Simulation summary

Task: estimate the r2SCAN meta-GGA result for Ca2Fe2Si2C (C2/m).
Answer: E_above_hull 65 meV/atom, cohesive energy of the solid 4.67 eV per atom, N(EF) 0.55 per eV per atom, bare linear specific-heat coefficient γb 9.03 mJ/(mol K²) and calculated density 3.85 g/cc

Q: What does r2SCAN meta-GGA give for Sr2In17 (R-3m)?
A: The cohesive energy of the solid is 2.52 eV per atom, the N(EF) is 0.38 per eV per atom, the bare linear specific-heat coefficient γb is 16.9 mJ/(mol K²) and the calculated density is 6.71 g/cc.

Task: estimate the r2SCAN meta-GGA result for Cs3Sr2CeO6 (C2/m).
Answer: E_above_hull 65 meV/atom, cohesive energy of the solid 4.60 eV per atom, N(EF) 0.76 per eV per atom, bare linear specific-heat coefficient γb 21.5 mJ/(mol K²) and calculated density 5.47 g/cc

Q: What does PBEsol+DMFT give for HfFeBC (P4/nmm) (+1.5% biaxial strain parallel to (001)) (remark: not the ground state)?
A: The electronic specific heat coefficient is 13.452 mJ/(mol K²).

Q: What does r2SCAN meta-GGA give for A15 Nb3Au?
A: The mean linear thermal expansivity at 300 K is 7.779 10⁻⁶/K, the Grüneisen coefficient at a temperature of 300 K is 1.946, the Cp(300 K) is 100.80 J/(mol K) and the S_298.15 is 152.80 J/(mol K).

Task: estimate the r2SCAN+rVV10 result for SbSeI (Pnma).
Answer: phonon contribution to the entropy (T = 50 K) 29.1 J/(mol K), phonon contribution to the entropy (T = 100 K) 64.8 J/(mol K), phonon contribution to the entropy (T = 200 K) 110.7 J/(mol K), phonon contribution to the entropy (T = 298 K) 139.5 J/(mol K), phonon contribution to the entropy (T = 600 K) 191.1 J/(mol K) and phonon contribution to the entropy (T = 1000 K) 229.2 J/(mol K)
When it is measured, the standard entropy is 155.2 J/(mol K) (298 K, EMF).

Q: What does r2SCAN meta-GGA give for NiAgAl2 (P4/mmm)?
A: The E_above_hull is 76 meV/atom, the cohesive energy of the solid is 4.02 eV per atom, the N(EF) is 0.23 per eV per atom, the bare linear specific-heat coefficient γb is 2.20 mJ/(mol K²) and the calculated density is 6.58 g/cc.

Q: What does PBEsol+DMFT give for Ni2Se3 (R-3) (with the lattice vectors of V2Se3)?
A: The electronic specific heat coefficient is 9.840 mJ/(mol K²).

Q: What does r2SCAN+rVV10 give for Eu4P2I3 (P-3m1)?
A: The E_above_hull is 0.0 meV/atom, the cohesive energy of the solid is 4.02 eV per atom, the N(EF) is 1.32 per eV per atom, the bare linear specific-heat coefficient γb is 27.99 mJ/(mol K²), the calculated density is 5.86 g/cc and the SOC-corrected formation energy is -1.686 eV per atom.

Task: estimate the PBEsol+DMFT result for the SrIrNiSb2 (100) surface (P4/nmm) (film thickness 6.8 Å).
Answer: electronic specific heat coefficient 12.750 mJ/(mol K²)

Q: What does PBEsol+DMFT give for Ti8SnGeN4O2 (Imm2)?
A: The electronic specific heat coefficient is 22.77 mJ/(mol K²).

Task: estimate the r2SCAN meta-GGA result for TiPdZn (P-62m).
Answer: E_above_hull 36 meV/atom, cohesive energy of the solid 3.91 eV per atom, N(EF) 0.61 per eV per atom, bare linear specific-heat coefficient γb 4.35 mJ/(mol K²) and calculated density 8.15 g/cc

Task: estimate the r2SCAN meta-GGA result for Sr2Pt3InSn4 (P-4m2).
Answer: E_above_hull 46 meV/atom, cohesive energy of the solid 4.35 eV per atom, N(EF) 0.38 per eV per atom, bare linear specific-heat coefficient γb 8.9 mJ/(mol K²), calculated density 9.31 g/cc and SOC-corrected formation energy -0.725 eV per atom

Q: What does r2SCAN meta-GGA give for SrRuSbO6 (P312)?
A: The heat capacity at constant volume (50 K) is 28.8 J/(mol K), the heat capacity at constant volume (100 K) is 69.3 J/(mol K), the heat capacity at constant volume (200 K) is 131.4 J/(mol K), the heat capacity at constant volume (298 K) is 168.3 J/(mol K), the heat capacity at constant volume (600 K) is 207.0 J/(mol K) and the heat capacity at constant volume (1000 K) is 217.8 J/(mol K).

Q: What does r2SCAN meta-GGA give for Sr2PdZn4Ge3 (P-4m2)?
A: The E_above_hull is 44 meV/atom, the cohesive energy of the solid is 3.00 eV per atom, the N(EF) is 0.31 per eV per atom, the bare linear specific-heat coefficient γb is 7.3 mJ/(mol K²) and the calculated density is 6.36 g/cc.

Task: estimate the r2SCAN meta-GGA result for TaNi9Al2 (P4/mmm).
Answer: E_above_hull 0.0 meV/atom, cohesive energy of the solid 5.17 eV per atom, N(EF) 0.46 per eV per atom, bare linear specific-heat coefficient γb 13.1 mJ/(mol K²), calculated density 9.36 g/cc and SOC-corrected formation energy -0.419 eV per atom